| Formula | Space group | System | Theory | Calculated direct band gap [eV] | expt. |
|---|---|---|---|---|---|
| orthorhombic lanthanum scandate | Pnma | (001) biaxial strain, ε$_∥$ = +1.6%, ε$_⊥$ = 0 | RS-DDH | 6.299 | unstrained LaScO3 (Pnma): band gap 6.0 eV (onset of optical conductivity) |
| C$_7$H$_5$Br$_2$NO$_2$ | P-1 | ε_[001] = -2%, uniaxial | DD-r²SCANH | 5.072 | - |